DFT results

## Fr2KSbH2F4 [I4/mmm]
HSE06 results
C13: 10.95 GPa
C33: 36.79 GPa
C44: 10.08 GPa
Poisson's ratio (Voigt–Reuss–Hill average): 0.268
longitudinal wave speed cL in a polycrystal: 2.847 km s⁻¹
isotropic aggregate VS: 1.603 km s⁻¹

## RbBeAs [P6_3/mmc, #194]
r2SCAN results
C13: 8.31 GPa
C33: 75.03 GPa
C44: 19.54 GPa
Poisson's ratio (Voigt–Reuss–Hill average): 0.197
longitudinal wave speed cL in a polycrystal: 4.660 km s⁻¹
isotropic aggregate VS: 2.864 km s⁻¹

## Cd3Zn3S4Te2 [P3m1, #156]
PBEsol results
C13: 38.20 GPa
C33: 104.2 GPa
C44: 17.24 GPa
Poisson's ratio (Voigt–Reuss–Hill average): 0.339
longitudinal wave speed cL in a polycrystal: 4.113 km s⁻¹
isotropic aggregate VS: 2.031 km s⁻¹

## PdAuAg [I4mm, #107]
PBEsol results
C13: 149.2 GPa
C33: 193.2 GPa
C44: 65.94 GPa
unscreened plasma energy averaged over polarisation directions: 7.034 eV
basal-plane Drude plasma energy ħω_p: 7.232 eV
free-carrier plasma energy in the c direction: 6.622 eV

## L11 AgSbTe2
PBEsol results
C13: 52.03 GPa
C33: 75.89 GPa
C44: 30.44 GPa
Poisson's ratio (Voigt–Reuss–Hill average): 0.341
longitudinal wave speed cL in a polycrystal: 3.469 km s⁻¹
isotropic aggregate VS: 1.703 km s⁻¹
experimental value: AgSbTe2 (alloy, Fm-3m): longitudinal speed of sound 2.758 km/s (97% dense, ultrasonic pulse-echo), transverse speed of sound 1.629 km/s (97% dense, ultrasonic pulse-echo)

## In6AlP7 [R3m, #160]
PBEsol results
C13: 39.37 GPa
C33: 130.3 GPa
C44: 29.49 GPa
Poisson's ratio (Voigt–Reuss–Hill average): 0.291
empirically predicted hardness HV: 5.082 GPa
longitudinal wave speed cL in a polycrystal: 5.042 km s⁻¹

## Rb2HgSnSe4 [I-42m, #121]
LDA results
C13: 13.71 GPa
C33: 66.50 GPa
C44: 12.72 GPa
Poisson's ratio (Voigt–Reuss–Hill average): 0.265
longitudinal wave speed cL in a polycrystal: 2.807 km s⁻¹
isotropic aggregate VS: 1.586 km s⁻¹